Computed values

When CdBe3S2Te2 (Pm) is calculated with AM05+U, the average electron effective mass is 0.23 m_e. We ran hybrid DFT (HSE06) on Ca3Ag(CO3)4 (C2) and found that its computed energy band gap is 0.00 eV. We ran DFT (r2SCAN) on Sr2Cu3AuGa4 (P-4m2) and found that its CIELAB lightness L* is 88, its CIE a* is -1, its CIE b* is 6 and its C* is 6. We ran DFT (r2SCAN) on Cu3BiSe4 (P-43m) (on the lattice of Cu3BiS4) and found that its avg. NN distance rNN is 2.328 Å and its mean bond length between the Se site and its 3 nearest neighbours is 2.287 Å. Experiment gives GaSe (phase not stated) a size of the birefringence of 0.376 (at 10600 nm) and a refractive index of 3 (at 514 nm). We ran r²SCAN with independent particles and HSE06's gap, at long wavelengths on gallium monoselenide (P-3m1) and found that its long-wavelength birefringence in the independent-particle approximation is 0.009 and its zero-frequency IPA refractive index n(0) is 2.72. Experimentally, SrS (Fm-3m) has a = 6.02 Å and a density of 3.643 g/cm³. We ran DFT (r2SCAN) on rock-salt strontium monosulfide (Fm-3m) and found that its unit cell dimension a is 6.043 Å, its ρ is 3.602 g/cm^3, its avg. NN distance rNN is 3.022 Å and its mean nearest-neighbour (NN) distance of sulfur for a coordination number of 6 is 3.022 Å. We ran r²SCAN+rVV10 on Ba2MnZrSe5 (Cmc2_1) (at 600 K) and found that its Λ_median of heat-carrying phonons is 9.1 nm, its κ-weighted median phonon speed is 1.7 km/s and its median τph (heat carriers) is 4.9 ps. When Sr3Lu2Fe2Nb2As2N6S (I4mm) is calculated with r²SCAN+DMFT at 600 K with a fixed double counting, the minimum of the magnetic-ion character at the VBM and at the CBM (DMFT, 0 if gapless or if the gap is set by a wide band) is 0.00 %. We ran DFT (r2SCAN) on Ta5Si3B (P63/mcm) and found that its computed energy gap including spin-orbit interaction is 0.00 eV. When Nb3B3C(110) (Cmcm) (top layer Nb, then Nb and C) is calculated with DFT (r2SCAN), the mean tensile surface stress (τ11 + τ22)/2 is 1.4 N/m. We ran Boltzmann equation in r²SCAN+rVV10 on WTe3O12 (R-3) (temperature: 300) and found that its direction-averaged lattice thermal conductivity κL at 300 K from dispersion-corrected r2SCAN is 34.52 W/mK, its lowest directional κL at 300 K (r2SCAN, phonon BTE) is 29.79 W/mK, its κL,max/κL,min at 300 K (r2SCAN, BTE) is 1.48, its r2SCAN Boltzmann-equation mean phonon linewidth relative to frequency at 300 K is 0.90 % and its fraction of the phonon thermal conductivity carried by interband tunneling at 300 K (r2SCAN BTE) is 2.00 %. We ran hybrid DFT (HSE06) on KVOF3 (Pnma) and found that its computed energy band gap is 4.37 eV. We ran DFT (r2SCAN) on Fe3S (I-4) and found that its V/N is 12.3 Å^3/atom. We ran hybrid DFT (HSE06) on interstitial C in amorphous TiO2 (mean over sites) (remark: this method missed its lab check; a learned potential made the glass; only 3 of 6 sites gave a value) and found that its ε_vert(+3→+4) − E_VBM is 1.52 eV and its vertical transition level (+3 → +4), depth below the conduction band minimum is 2.72 eV. We ran optB88-vdW on Va_Si^{0} (next to 3 C and 1 Ge) in Si4C3Ge (Pmn2_1) (32-atom cell) and found that its density of states within about 0.4 eV of the Fermi energy is 0.103 states/eV per atom. We ran DFT (PBEsol) on ZnNiO2 (R3m) (spins parallel) and found that its unit cell dimension a is 3.166 Å, its unit-cell edge length c is 15.71 Å, its ρ is 5.703 g/cm^3 and its avg. NN distance rNN is 1.939 Å. We ran DFT (r2SCAN) on V12AuGa3 (Pmmm) (remark: metallic, and in good metals electrons carry most of the heat) and found that its ratio of bulk modulus to shear modulus is 1.83, its longitudinal acoustic velocity is 5.66 km/s, its vt is 3.18 km/s, its average speed of sound is 3.54 km/s, its Debye characteristic temperature is 437 K and its amorphous limit of the lattice thermal conductivity is 1.2 W/mK. We ran r²SCAN+rVV10 shifted to the HSE06 gap on C16H12ClFN2 (P-1) and found that its RI (long-wavelength limit) is 1.84, its high-frequency relative permittivity is 3.38, its refractive index n (λ = 589 nm) is 1.91, its long-wavelength Δn is 0.239, its birefringence at 589 nm is 0.295 and its direct optical absorption onset E_onset at 1 μm⁻¹ is 2.74 eV. We ran r²SCAN+rVV10 shifted to the HSE06 gap on alpha-TiNBr (Pmmn) and found that its computed offset of the absorption onset above the band gap is 0.00 eV, its direct optical absorption onset E_onset at 10 μm⁻¹ is 3.13 eV, its α at 589 nm (direct transitions only) is 5.9 per μm and its η_max of an ideal 0.5 μm thick solar cell (direct transitions only) is 30.4 %. When RbCdGeP2 (P-1) is calculated with r²SCAN+rVV10 shifted to the HSE06 gap, the computed offset of the absorption onset above the band gap is 0.38 eV, the direct optical absorption onset E_onset at 10 μm⁻¹ is 2.49 eV, the α at 589 nm (direct transitions only) is 1.3 per μm and the η_max of an ideal 0.5 μm thick solar cell (direct transitions only) is 17.8 %. We ran r²SCAN+rVV10 on Tl2CrU2S6 (C2/m) and found that its g(EF) is 0.26 per eV per atom. When Pd3In2S2 (R-3m) is calculated with DFT (r2SCAN), the σ_abs/V for a small spherical nanoparticle in water at λ = 400–700 nm is 21 μm²/μm³ and the σ_abs/V for a small spherical nanoparticle in water at λ = 700–1350 nm is 9.4 μm²/μm³. When C14H15NO2S2 (P2_1) is calculated with r²SCAN+rVV10, the electron effective mass along b is 12 m_e, the me* at 6° from the (100) plane normal is 16 m_e and the me* (6° from [001]) is 49 m_e. We ran DFT (r2SCAN) on CuNiCo4S8 (F-43m) and found that its number of electrons in occupied 3p states per S atom is 4.5 and its mean energy of the filled sulfur 3p states measured from the Fermi level is -4.21 eV. We ran r²SCAN+rVV10 on Pb5O4 (C2/m) and found that its maximum magnetic moment on an individual atom is 0.43 μ_B, its saturation magnetic polarisation Js is 0.00 T, its magnitude of the spin polarization at the Fermi level is 0.00 % and its energy by which FM order is favored over the best competing order is -58 meV per magnetic atom. When PbPu(AsO4)2 (C2/m) is calculated with r²SCAN shifted to the HSE06 gap, the direct optical absorption onset E_onset at 1 μm⁻¹ is 3.55 eV, the computed offset of the absorption onset above the band gap is 0.48 eV, the direct optical absorption onset E_onset at 10 μm⁻¹ is 4.75 eV, the α at 589 nm (direct transitions only) is 0.00 per μm and the η_max of an ideal 0.5 μm thick solar cell (direct transitions only) is 1.4 %. When TaCoZn (Cmcm) is calculated with DFT (r2SCAN), the avg. Bader vol. (Ta) is 14.3 Å³, the avg. Bader vol. (Co) is 14.4 Å³ and the avg. Bader vol. (Zn) is 12.4 Å³. When In4S3 (Pnnm) (at 300 K) is calculated with r²SCAN+rVV10, the κL along a in a single 100 nm grain is 0.47 W/mK, the lattice contribution to the thermal conductivity along b within one grain of size 100 nm is 0.47 W/mK and the c-axis lattice thermal conductivity of a single 100 nm grain is 1.0 W/mK. When Ca2Ga2SiO6(OH)2 (I-42m) is calculated with DFT (r2SCAN), the pressure coefficient of the band gap dE_g/dP is 33.8 meV/GPa, the computed change in band gap per unit volumetric strain is -3.23 eV, the computed derivative of the smallest direct gap with respect to ln V is -3.25 eV and the modulus of hydrostatic compression is 95.8 GPa. We ran r²SCAN+rVV10 shifted to the HSE06 gap on RbCuMgTe2 (Cmme) and found that its direct optical absorption onset E_onset at 1 μm⁻¹ is 3.25 eV, its computed offset of the absorption onset above the band gap is 0.31 eV, its direct optical absorption onset E_onset at 10 μm⁻¹ is 3.86 eV, its α at 589 nm (direct transitions only) is 0.00 per μm and its η_max of an ideal 0.5 μm thick solar cell (direct transitions only) is 2.4 %. When Hf2CoIn (C2/m) is calculated with DFT (r2SCAN), the K0 is 113 GPa. When VMo2Cr3 (Cmmm) is calculated with DFT (r2SCAN), the V/N is 13.4 Å^3/atom.